DFT results

AgCuS (space group P212121, no. 19); the learned potential PET-MAD, at its own relaxed structure and not DFT's; V_atom (MLIP): 17.34 Å^3/atom; energy of formation ΔEf from a machine-learned interatomic potential: -0.150 eV/atom; machine-learning force field (MLFF) energy above rival phases: 33 meV/atom [experiment: AgCuS (Pmc21): volume 17.63 Å³/atom (120 K, diffraction)]
Ni2Pt3Al3 (space group Cmmm, no. 65); the learned potential PET-OMATPES, at its own relaxed structure and not DFT's; V_atom (MLIP): 13.37 Å^3/atom; energy of formation ΔEf from a machine-learned interatomic potential: -0.820 eV/atom; machine-learning force field (MLFF) energy above rival phases: 31 meV/atom